Laboratory data

Researchers measured AlTi3C (ordered fcc, Pm-3m, Z = 1) and found that its volume of the unit cell is 71.47 Å³.
Researchers measured TiRuP (P-62m, 9 atoms per cell) and found that its volume of the unit cell is 122.7 Å³.
Researchers measured Rb2ZrF6 (P-3m1, 9 atoms per cell, diffraction) and found that its volume of the unit cell is 158.4 Å³.
Researchers measured CaCO3 (calcite, R-3c, hexagonal axes, 30 atoms per cell) and found that its volume of the unit cell is 366.6 Å³.
When ScVO4 (I41/amd, Z = 4, powder X-ray diffraction) is measured, the volume of the unit cell is 284.5 Å³.
When Co3S4 (linnaeite, spinel, Fd-3m, 56 atoms per cell) is measured, the volume of the unit cell is 845.8 Å³.
Researchers measured CaLi2 (hexagonal, P63/mmc, 12 atoms per cell, X-ray powder diffraction) and found that its volume of the unit cell is 354.8 Å³.
Researchers measured Pd (Fm-3m, 4 atoms per cell, diffraction) and found that its volume of the unit cell is 59 Å³.
Researchers measured KSnS2 (R-3m, hexagonal axes, 12 atoms per cell, diffraction) and found that its volume of the unit cell is 298.7 Å³.
When CuInSe2 (chalcopyrite, I-42d, 16 atoms per cell, 298 K) is measured, the volume of the unit cell is 386.9 Å³.
Researchers measured LuFeO3 (hexagonal, P63cm, 30 atoms per cell) and found that its volume of the unit cell is 361.9 Å³.
Researchers measured Rb2S (Fm-3m, Z = 4) and found that its volume of the unit cell is 447.7 Å³.